crystal, space group, system, theory, remark, result, experiment
Ag1 Na1 O2, C2/m, -, HSE06 hybrid DFT, -, calculated minimum direct band gap 2.66 eV, -
LiBiTe2, P3m1, -, r²SCAN+rVV10, -, magnetization M 0.00 μB per atom, -
graphite (C), P6_3/mmc, -, rev-vdW-DF2, -, average volume per atom 8.7 A^3/atom, volume = 8.82 Å³/atom (diffraction)
chalcopyrite Ga2AsP, -, -, r2SCAN meta-GGA, -, calculated bandgap energy 1.65 eV, "GaP0.5As0.5 (alloy, F-43m): band gap = 2.05 eV"
Al1 Ni3 O8 Tl1, R-3m, -, r2SCAN meta-GGA, -, mass density 4.89 g/cm3; signed distance to the hull of all other phases (positive above) 29 meV atom⁻¹; cohesive energy 4.64 eV atom⁻¹, -
Pd, Fm-3m, +2.25% isotropic strain within the (001) plane, WC, -, average volume per atom 14.9 A^3/atom, unstrained Pd (Fm-3m): volume = 14.71 Å³/atom (diffraction)
Se1 Te1 W1, R3m, -, PBE+D3(BJ), -, average volume per atom 22.1 A^3/atom, -
K4MnCl6, Im-3m, -, r²SCAN+U, the magnetic order is undecided, maximum local magnetic moment 4.51 Bohr magnetons; saturation magnetisation μ_0M_s 0.00 T; energy advantage of parallel spin alignment over the best alternative arrangement 0.0 meV per magnetic atom, -
Zr5Sn3S, P63/mcm, -, "phonons alone in r²SCAN, at 300 K", -, 300 K mean free path of conduction electrons 7.1 nm, -
In1 N2 Sc1, P4/mmm, under 6 GPa, DFT (PBEsol), doubtful, m_e* 0.31 m_e, -
NaTiF5, P21/m, -, r²SCAN+rVV10, -, K_0 34 GPa, -
Li1 Mn1 S3 V1, R3c, -, r2SCAN meta-GGA, -, average volume per atom 15.8 A^3/atom, -
As1 Pd1 Te1, P2_13, -, DFT (PBE), -, formation energy per atom -0.30 eV atom⁻¹, -
Ba1 Zn1, Pm-3m, -, PBE+D3(BJ), -, formation energy per atom -0.15 eV atom⁻¹, -
rock-salt ZrO, Fm-3m, "(111) surface plane, alternate slab termination", DFT (PBE), -, surface energy γ 0.75 J/m2, -
CsNi2Te2, I4/mmm, -, r2SCAN meta-GGA, -, formation energy per atom -0.47 eV atom⁻¹, -